{"formula": "NaCl-type SnSb", "lab value": "SnSb (phase not stated): linear thermal expansion coefficient 15.8 10⁻⁶/K (298 K)", "xc": "DFT (PBEsol)", "directionally averaged linear coefficient of thermal expansion (CTE) at room temperature [×10⁻⁶ K⁻¹]": 16.55, "Grüneisen parameter at room temperature": 2.023, "C_P(T = 300 K) [J/(mol K)]": 51.20, "entropy S at T = 298.15 K [J/(mol K)]": 95.92}
{"formula": "yttrium boride (YB6)", "sg": "Pm-3m", "case": "element: Y, at: X", "lab value": "Y0.142857B0.857143 (alloy, Pm-3m): standard entropy 13.5 J/(mol K) (300 K, relaxation and adiabatic calorimetry)", "xc": "r2SCAN, harmonic", "r2SCAN first phonon gap ω_top/ω_bottom (no gap = 1)": 1.52, "E_ZPE (r2SCAN) [meV/atom]": 113.0, "vibrational entropy S_vib at 298 K (r2SCAN) [J/(mol K)]": 98.7, "harmonic heat capacity C_V at 298 K (r2SCAN) [J/(mol K)]": 94.5, "minimum X-point phonon frequency calculated with r²SCAN (negative values denote imaginary modes) [cm^-1]": 10, "r2SCAN Y-projected mean phonon frequency ⟨ω⟩ [cm^-1]": 59}
{"formula": "RaCuScSe3", "sg": "Cmcm", "xc": "PET-MAD, harmonic, on a structure that the potential relaxed and DFT didn't", "upper-to-lower edge frequency ratio of the lowest phonon band gap (machine-learning potential, 1 if no gap)": 1, "vibrational zero-point energy calculated with a machine learning force field [meV/atom]": 22.3, "MLIP vibrational entropy S_vib at 298 K [J/(mol K)]": 252.6}
{"formula": "zinc-blende MgSe", "sg": "F-43m", "lab value": "MgSe (rock salt, Fm-3m): heat capacity 47.98 J/(mol K) (298 K)", "xc": "PBEsol, quasi-harmonic to first order, at constant pressure, with the electrons' part, if any", "heat capacity at constant pressure at 300 K by PBEsol [J/(mol K)]": 46.2}
{"formula": "uranium tungsten boride (UW2B6)", "sg": "R-3m", "xc": "PET-OMat, quasi-harmonic to first order, at constant pressure, on a structure that the potential relaxed and DFT didn't", "C_p at room temperature (MLIP) [J/(mol K)]": 145.8}
{"formula": "magnesium rhodium germanide (MgRhGe)", "sg": "Pnma", "case": "element: Ge", "xc": "a learned potential, harmonic, on a structure that the potential relaxed and DFT didn't", "upper-to-lower edge frequency ratio of the lowest phonon band gap (machine-learning potential, 1 if no gap)": 1, "vibrational zero-point energy calculated with a machine learning force field [meV/atom]": 33.8, "MLIP vibrational entropy S_vib at 298 K [J/(mol K)]": 94.2, "centroid of the Ge partial VDOS from a machine-learned force field (MLFF) [cm^-1]": 185, "rms displacement of Ge along one axis at 298 K from a machine-learned potential [angstrom]": 0.085}
{"formula": "sodium rhodium silicide (Na3RhSi)", "sg": "P4/nmm", "xc": "a learned potential, harmonic, at constant volume, on a structure that the potential relaxed and DFT didn't", "harmonic heat capacity at 298 K by a learned potential [J/(mol K)]": 116.5}
{"formula": "gadolinium nickel boride (GdNi2B6)", "sg": "Immm", "xc": "a learned potential, quasi-harmonic to first order, at constant pressure, on a structure that the potential relaxed and DFT didn't", "C_p at room temperature (MLIP) [J/(mol K)]": 153.9}
{"formula": "thallium silver cadmium selenide (TlAgCdSe2)", "sg": "P2/m", "xc": "PBEsol, quasi-harmonic to first order, at constant pressure, with the electrons' part, if any", "heat capacity at constant pressure at 300 K by PBEsol [J/(mol K)]": 127.5}
{"formula": "hcp Hf", "lab value": "linear thermal expansion coefficient 6 10⁻⁶/K (hexagonal), Grüneisen parameter 0.98, heat capacity 26.1 J/(mol K) (hexagonal), standard entropy 43.56 J/(mol K) (hcp, 298.15 K)", "xc": "DFT (PBEsol)", "lowest Γ-point phonon frequency excluding acoustic modes (imaginary reported as negative) [cm^-1]": 79.74, "directionally averaged linear coefficient of thermal expansion (CTE) at room temperature [×10⁻⁶ K⁻¹]": 6.409, "Grüneisen parameter at room temperature": 1.148, "C_P(T = 300 K) [J/(mol K)]": 25.18, "entropy S at T = 298.15 K [J/(mol K)]": 44.94}
{"formula": "niobium titanium carbide (Nb2TiC3)", "sg": "Immm", "xc": "PET-OMAD-S (machine-learned potential)", "lowest Γ-point phonon frequency excluding acoustic modes (imaginary reported as negative) [cm^-1]": 174.6, "directionally averaged linear coefficient of thermal expansion (CTE) at room temperature [×10⁻⁶ K⁻¹]": 7.246, "Grüneisen parameter at room temperature": 1.995, "C_P(T = 300 K) [J/(mol K)]": 111.06, "entropy S at T = 298.15 K [J/(mol K)]": 102.06}
{"formula": "SrLaAlO4", "sg": "I4mm", "xc": "PBEsol, quasi-harmonic to first order, at constant pressure", "heat capacity at constant pressure at 300 K by PBEsol [J/(mol K)]": 142.8}
{"formula": "NiAs-type PtSn", "sg": "P63/mmc", "lab value": "heat capacity 50.2 J/(mol K) (298.15 K)", "xc": "DFT (PBEsol)", "lowest Γ-point phonon frequency excluding acoustic modes (imaginary reported as negative) [cm^-1]": 76.81, "directionally averaged linear coefficient of thermal expansion (CTE) at room temperature [×10⁻⁶ K⁻¹]": 9.397, "CTE perpendicular to c at room temperature [×10⁻⁶ K⁻¹]": 10.40, "linear thermal expansion coefficient parallel to the c axis at room temperature [×10⁻⁶ K⁻¹]": 7.389, "Grüneisen parameter at room temperature": 2.029, "C_P(T = 300 K) [J/(mol K)]": 49.76}
{"formula": "barium uranium oxide (BaU2O7)", "sg": "I4_1/amd", "xc": "PET-OMat, quasi-harmonic to first order, at constant pressure (on a structure that the potential relaxed and DFT didn't)", "C_p at room temperature (MLIP) [J/(mol K)]": 207}
{"formula": "lithium oxide (Li2O2)", "sg": "P-6m2", "lab value": "Li2O2 (hexagonal, P63/mmc): standard entropy 58.2 J/(mol K) (298 K)", "xc": "r2SCAN, harmonic", "r2SCAN first phonon gap ω_top/ω_bottom (no gap = 1)": 1.17, "E_ZPE (r2SCAN) [meV/atom]": 74.6, "vibrational entropy S_vib at 298 K (r2SCAN) [J/(mol K)]": 61.2}
{"formula": "ordered Al0.25Ga0.75P", "sg": "P-43m", "xc": "DFT (PBEsol)", "directionally averaged linear coefficient of thermal expansion (CTE) at room temperature [×10⁻⁶ K⁻¹]": 4.412, "Grüneisen parameter at room temperature": 0.640, "C_P(T = 300 K) [J/(mol K)]": 43.14, "entropy S at T = 298.15 K [J/(mol K)]": 50.02}
{"formula": "rubidium platinum selenide (Rb2Pt3Se4)", "sg": "Fmmm", "case": "element: Rb", "xc": "a learned potential, harmonic, on a structure that the potential relaxed and DFT didn't", "upper-to-lower edge frequency ratio of the lowest phonon band gap (machine-learning potential, 1 if no gap)": 1.26, "vibrational zero-point energy calculated with a machine learning force field [meV/atom]": 24.0, "MLIP vibrational entropy S_vib at 298 K [J/(mol K)]": 380.7, "centroid of the Rb partial VDOS from a machine-learned force field (MLFF) [cm^-1]": 65, "rms displacement of Rb along one axis at 298 K from a machine-learned potential [angstrom]": 0.162}
{"formula": "Na-Cd-Bi compound NaCdBi", "sg": "F-43m", "xc": "PET-OMAD, quasi-harmonic to first order, at constant pressure (on a structure that the potential relaxed and DFT didn't)", "C_p at room temperature (MLIP) [J/(mol K)]": 75.9}
{"formula": "rock-salt ScAs", "sg": "Fm-3m", "xc": "a learned potential, quasi-harmonic to first order, at constant pressure, on a structure that the potential relaxed and DFT didn't", "C_p at room temperature (MLIP) [J/(mol K)]": 46.8}
{"formula": "hafnium nickel silicide (HfNi2Si2)", "sg": "I4/mmm", "xc": "PET-OMAD-S (machine-learned potential)", "lowest Γ-point phonon frequency excluding acoustic modes (imaginary reported as negative) [cm^-1]": 141.9, "directionally averaged linear coefficient of thermal expansion (CTE) at room temperature [×10⁻⁶ K⁻¹]": 12.73, "Grüneisen parameter at room temperature": 2.448, "C_P(T = 300 K) [J/(mol K)]": 112.05, "entropy S at T = 298.15 K [J/(mol K)]": 134.35}
{"formula": "ordered Ba0.5Sr0.5I2", "sg": "P-6", "xc": "a learned potential, harmonic, at constant volume, on a structure that the potential relaxed and DFT didn't", "harmonic heat capacity at 298 K by a learned potential [J/(mol K)]": 73.8}
{"formula": "neodymium gallium antimonide (NdGaSb2)", "sg": "C222_1", "xc": "PBEsol, quasi-harmonic to first order, at constant pressure, with the electrons' part, if any", "heat capacity at constant pressure at 300 K by PBEsol [J/(mol K)]": 99.6}
{"formula": "hexagonal HfB2", "lab value": "linear thermal expansion coefficient 5.7 10⁻⁶/K, linear thermal expansion coefficient 6.39 10⁻⁶/K (polycrystal, in the basal plane, 298 to 1023 K, high-temperature X-ray diffraction), linear thermal expansion coefficient 6.81 10⁻⁶/K (along c, 300 to 1000 K, X-ray diffraction), heat capacity 11.89 cal/(mol K) (293 K)", "xc": "DFT-LDA", "lowest Γ-point phonon frequency excluding acoustic modes (imaginary reported as negative) [cm^-1]": 457.1, "directionally averaged linear coefficient of thermal expansion (CTE) at room temperature [×10⁻⁶ K⁻¹]": 4.531, "CTE perpendicular to c at room temperature [×10⁻⁶ K⁻¹]": 3.785, "linear thermal expansion coefficient parallel to the c axis at room temperature [×10⁻⁶ K⁻¹]": 6.024, "Grüneisen parameter at room temperature": 1.367, "C_P(T = 300 K) [J/(mol K)]": 47.85}
{"formula": "ordered Mg0.25Cd0.75Te", "sg": "P-43m", "xc": "DFT (PBEsol)", "directionally averaged linear coefficient of thermal expansion (CTE) at room temperature [×10⁻⁶ K⁻¹]": 4.669, "Grüneisen parameter at room temperature": 0.478, "C_P(T = 300 K) [J/(mol K)]": 48.36, "entropy S at T = 298.15 K [J/(mol K)]": 90.66}